europium fluorochloride (EuClF) [P4/nmm] was studied in r²SCAN shifted to the HSE06 gap, where its refractive index at long wavelengths equals 1.79, its electronic permittivity equals 3.21, its refractive index at 589 nm equals 1.83, its birefringence at long wavelengths equals 0.041, its birefringence at 589 nm equals 0.051 and its Abbe number equals 25.
Within r²SCAN+rVV10, Cl6KRuTl2 [Pmmn] is found to have an energy of formation of -1.3 eV/atom.
Within r2SCAN, CrMo3V4 [P4/mmm] is found to have a bulk modulus of 194 GPa.
Within r2SCAN, H3ISr2 [P-3m1] is found to have a bulk over shear modulus of 1.57, a longitudinal sound speed of 3.89 km/s, a transverse sound speed of 2.28 km/s, a mean sound speed of 2.53 km/s, a Debye temperature of 278 K and a minimum lattice thermal conductivity of 0.64 W/(m K).
CdO6Se2Sr [P2_1/c] was studied in r²SCAN shifted to the HSE06 gap, where its onset of direct absorption at 1 per μm equals 5.81 eV, its calculated onset above band gap equals 0.06 eV, its onset of direct absorption at 10 per μm equals 6.01 eV, its direct absorption at 589 nm equals 0.00 per μm and its efficiency of an ideal solar cell 0.5 μm thick by direct absorption equals 0.0 %.
Within r2SCAN, AlGd2Ge2 [C2/c] is found to have a states at the Fermi level per eV per atom of its element (Gd 5d) of 0.29, a states at the Fermi level per eV per atom of its element (Gd 4f) of 0.026, a states at the Fermi level per eV per atom of its element (Al 3p) of 0.11, a states at the Fermi level per eV per atom of its element (Ge 4s) of 0.020 and a states at the Fermi level per eV per atom of its element (Ge 4p) of 0.13.
Within r2SCAN, AcAlBa2O5(111) [I4/mcm] (remark: perhaps lowered by a distortion) is found to have a surface energy of 0.7 J/m2.
Within r²SCAN+rVV10, Ce3GeK3Se8 [R-3m] is found to have a magnetisation of 0.025 T and a spin polarisation at Fermi level of 98 %.
BaS4Y2 [Cmcm] (temperature: 300 K) was studied in r²SCAN+rVV10, where its frequency below which heat is carried (50%) equals 48 cm-1 and its frequency below which heat is carried (90%) equals 147 cm-1.
Within PBEsol, cubic cesium silver bismuth chloride ((001) biaxial strain, ε∥ = -2.4%, ε⊥ = 0) (remark: without LO-TO splitting) is found to have a top optical phonon of 300 cm-1. In the lab, unstrained Cs2AgBiCl6 (Fm-3m) shows a highest zone-centre phonon of 282 cm⁻¹ (powder, Raman).
Within r2SCAN, N3SbSc4 [P6_3/mmc] (temperature: 600 K) is found to have a median speed (heat carriers along the worst direction) of 4.2 km/s and a median lifetime (heat carriers along the worst direction) of 18 ps.
Within an estimate of Ce³⁺'s light (r²SCAN+U ΔSCF and a learned potential's force constants), AlN10OSi5Y3 [P2] (site: Y1) is found to have an estimated Stokes shift of Ce³⁺ of 0.41 eV and an estimated width of each of Ce³⁺'s two emission bands at 300 K of 271 meV.